Simulation summary

formula	space group	case	measured	theory	computed band gap Eg [eV]
anti-Ruddlesden-Popper Sr4P2O	#139	-	-	DFT-HSE06	1.94
Sr2(PF6)2ClF	#5	-	-	DFT-r2SCAN	6.92
RbTl(SeO4)2	P321	-	-	DFT-HSE06	3.59
NbMo3SSe7	#156	-	-	PBE+D3(BJ)	0.00
Zr2HS3Br3	Cm	-	-	GW (G₀W₀@r²SCAN)	3.13
SnSi6C3	#8	+3.6% shear strain between [100] and [010]	-	GFN1-xTB (tight binding)	0.00
Li4CuAlSe4	#11	-	-	DFT-HSE06	3.13
Sr3Hf2(CN2)7	C2221	-	-	DFT-r2SCAN	3.41
Cs2LuO2F	Cmcm	-	-	HSEsol	4.06
CsHg3SbO6	#148	-	-	DFT-HSE06	3.37
Mg3O(CN2)2	#164	-	-	DFT-HSE06	4.99
SiO2	#9	at 9 GPa	SiO2 (quartz, P3121) at ambient pressure: band gap = 9.0 eV (approximate)	GW (G₀W₀@PBE)	9.17
SiSn	P-6m2	-2.4% biaxial strain in the (0001) plane, other dimensions held	-	PBE+D3(BJ)	0.20
Ca4MnO5	#11	-	-	r²SCAN+U	3.30
MgSnO2	#115	on the lattice of MgZnO2	-	HSEsol	0.00
NbNO	#109	-	NbNO (P21/c): band gap = 2.1 eV (film)	RPBE	1.16
AlInB3N5	#8	-	-	DFT-PBE	2.10
ordered TiSe0.5S1.5	#156	-	-	DFT-HSE06	0.00
TaCo3B2	#166	-	-	DFT-PBE	0.00
Hg3AsSe4Br	P63mc	-	band gap = 2.1 eV (optical absorption)	r²SCAN+D4	1.49
wurtzite AlN	P63mc	-	band gap = 6.28 eV	WC	4.21
ScOBr	#59	-	-	DFT-HSE06	4.79
Li7Mg2Ga7O16	#10	-	-	DD-RSH-CAM with spin-orbit coupling	7.26
LuCuSe2	#10	-	-	DFT-HSE06	1.68
c-BP	-	+3.38% shear strain between [110] and [001]	unstrained BP (F-43m): band gap = 2.1 eV (indirect)	r²SCAN+D4	1.21
TaIrGe	F-43m	-	band gap = 1.64 eV (cubic half-Heusler (LiAlSi-type), ceramic, 300 K, UV-vis diffuse reflectance)	DFT-r2SCAN	1.17
cubic GaAs	-	-2.4% uniaxial strain along [110]	unstrained GaAs (zincblende, F-43m): band gap = 1.42 eV (300 K, spectroscopic ellipsometry)	GW (G₀W₀@PBE)	1.15
Ba2InTaO6	#123	-	-	r²SCAN+rVV10	0.94
BaPtH6	#166	-	-	DFT-PBE	2.76
ZrMoS5	#107	-	-	GFN1-xTB (tight binding)	0.23
RaSr3	#221	-	-	DFT-PBEsol	0.00
NiZrS2	#62	-	-	DFT-r2SCAN	0.00